DFT results

full-Heusler SnNi<sub>2</sub>Ti, under 2 GPa pressure by PBEsol => unit-cell parameter a 6.016 Å, density ρ 8.663 g/cm3, average nearest-neighbor distance ⟨d<sub>NN</sub>⟩ 2.605 Å, d<sub>min</sub>(Sn–first shell) 2.605 Å, maximum first-shell Sn–neighbour separation r<sub>max</sub> 2.605 Å, volumetric change -1.104 % [experimental value: SnNi2Ti (AlCu2Mn type, Fm-3m) at ambient pressure: density = 8.35 g/cm³ (powder, X-ray density); SnNi2Ti (full-Heusler cubic, Fm-3m) at ambient pressure: a = 6.095 Å (powder)]
Hg<sub>2</sub>TeS [P-4m2, #115] by PBEsol => shear modulus (VRH average) 11.73 GPa, E<sub>VRH</sub> 32.59 GPa, highest Γ-point phonon frequency of the simulation cell 236.0 cm⁻¹, energy relative to the composition-weighted average of HgTe and HgS in their F-43m forms 31.09 meV atom⁻¹, VRH Poisson's ratio 0.390, polycrystalline longitudinal sound velocity 2.885 km/s
SnSi<sub>5</sub> [I-4m2, #119], under biaxial strain of -1.5% in the (001) plane by LDA (remark: doubtful: the gap is so narrow that the bands may be crossed or inverted) => theoretical minimum direct energy gap 0.217 eV
SnCa<sub>2</sub>O<sub>4</sub> [Pbam, #55], (100) facet, t<sub>film</sub> = 8.6 Å by PBEsol => valence band maximum below the vacuum level 5.65 eV
BaK<sub>3</sub>SbTe [P-6m2, #187] by r²SCAN+rVV10 => density ρ 3.72 g/cm3, energy relative to competing phases 30 meV atom⁻¹, cohesion energy 2.80 eV/atom
PaCsO<sub>3</sub> [Fd-3m, #227] by HSE06 => theoretical direct band gap 4.22 eV
RbLiP2S6 [C2] by r2SCAN => density ρ 2.11 g/cm3, energy relative to competing phases 57 meV atom⁻¹, cohesion energy 3.38 eV/atom
Be<sub>2</sub>Ru [P-62m, #189] by r2SCAN => density ρ 6.94 g/cm3, cohesion energy 5.06 eV/atom, DOS at E<sub>F</sub> 0.099 per eV per atom
NbRu [P4/mmm], +1% uniaxial strain along [110] by PBEsol => lowest optical phonon frequency at Γ (imaginary shown as negative) 138.5 cm⁻¹
rock-salt SrTe [Fm-3m, #225], under 2 GPa pressure by PET-MAD-S 1.6 (machine-learned potential) => V/N 35.6 Å3/atom
B2 AlPt [Pm-3m] by r2SCAN (remark: doubtful) => Fermi velocity averaged over the Fermi surface 10.77 10⁵ m/s
Heusler Pd<sub>2</sub>LiGe by LDA (remark: without LO-TO splitting) => highest Γ-point phonon frequency 411 cm⁻¹
AlInN<sub>2</sub> [Pmc2<sub>1</sub>, #26] by r2SCAN => ΔE<sub>f</sub> -0.83 eV/atom
KScCl4 [Cmcm] by derived from perturbation theory for the dielectric response (r²SCAN) => maximum principal refractive index n<sub>max</sub> 1.73, max. principal BEC of Sc 4.18 e
AuLi<sub>3</sub> [Fm-3m, #225], +3% uniaxial strain parallel to [001] by PET-OMAD-S (machine-learned potential) => strain energy per atom 0.277 meV atom⁻¹, stress along the uniaxial loading direction (positive for tension) 0.165 GPa
trirutile TiLi<sub>2</sub>F<sub>6</sub> by the RPA on the volume (on PBEsol's orbitals) => volume in the random-phase approximation 10.62 Å3/atom [experimental value: volume = 10.64 Å³/atom (diffraction)]
MgLiP [F-43m, #216], lattice fixed to that of LiMgAs by HSE06 => theoretical VBM–CBM gap 2.23 eV [experimental value: unstrained MgLiP (cubic MgAgAs type (C1b, half-Heusler), F-43m): band gap = 2.3 eV (powder, 300 K, UV-Vis diffuse reflectance)]
BAlN<sub>2</sub> [P-4m2, #115] by LDA (remark: doubtful: it includes the strain energy of another functional's geometry) => ΔE<sub>f</sub> -1.37 eV/atom
HfSSe [Cm], sheet, 2 layers by PET-MAD-S 1.6+D3(BJ) (machine-learned potential) => cleavage energy 0.35 J/m2
MgIn3 [Pm-3m] by r2SCAN => phonon-limited resistivity at room temperature along the most conductive direction (r2SCAN) 8.56 μΩ cm, ρ<sub>max</sub>/ρ<sub>min</sub> over crystal directions in r2SCAN 1, phonon-limited resistivity at 77 K from the Ziman formula (r2SCAN) 1.91 μΩ cm, temperature coefficient of resistivity (TCR) due to electron-phonon scattering at room temperature, calculated with r2SCAN 0.34 % per K, Drude mean free time of electrons at room temperature from the r2SCAN functional 7.5 fs, Drude plasma frequency calculated with r2SCAN 8.72 eV
Ga<sub>5</sub>Pd [I4/mcm, #140] by r²SCAN+rVV10 => maximum plasma frequency over all directions 6.95 eV, difference between the maximum and minimum plasma frequencies 3.08 eV
InGaSe2 [P63mc], sheet, 4 layers by PBE+D3(BJ) => cleavage energy 0.30 J/m2
AlScC [P4/nmm, #129] by r2SCAN => density ρ 3.28 g/cm3, cohesion energy 5.59 eV/atom, DOS at E<sub>F</sub> 0.23 per eV per atom
LaB<sub>6</sub> [Pm-3m, #221] by WC => theoretical VBM–CBM gap 0.00 eV